In the laboratory, BaTiO3 (R3m, hexagonal axes, 15 atoms per cell, diffraction) shows a cell volume of 192.5 Å³. In the laboratory, ScCoC2 (P4/nmm, Z = 2, PbFCl-type or UCoC2-type structure) shows a cell volume of 81.07 Å³. In the laboratory, Ba3NiSb2O9 (hexagonal elpasolite, P63mc, 30 atoms per cell, X-ray diffraction) shows a cell volume of 424.7 Å³. According to lab measurements, Na5Al3F14 (K7_5, P4/mnc, 44 atoms per cell) has a cell volume of 511.5 Å³. According to lab measurements, KFe2As2 (I4/mmm, 10 atoms per cell, 1.7 K, neutron powder diffraction) has a cell volume of 201.7 Å³. In the laboratory, MgTiO3 (R-3, hexagonal axes, Z = 6, diffraction) shows a cell volume of 307.6 Å³. According to lab measurements, Mn3O4 (hausmannite, I41/amd, 28 atoms per cell) has a cell volume of 313.2 Å³. In the laboratory, HfI4 (C2/c, Z = 8, diffraction) shows a cell volume of 1609 Å³. According to lab measurements, CeSn2Pt2 (P4/nmm, Z = 2, diffraction) has a cell volume of 217.9 Å³. In the laboratory, NbFeGe (Ima2, Z = 12, single crystal, single-crystal X-ray diffraction) shows a cell volume of 523 Å³. In the laboratory, CuTi3 (CuTi3 type, P4/mmm, 4 atoms per cell) shows a cell volume of 62.13 Å³. In the laboratory, SiO2 (β-quartz, P6222, Z = 3) shows a cell volume of 118.1 Å³.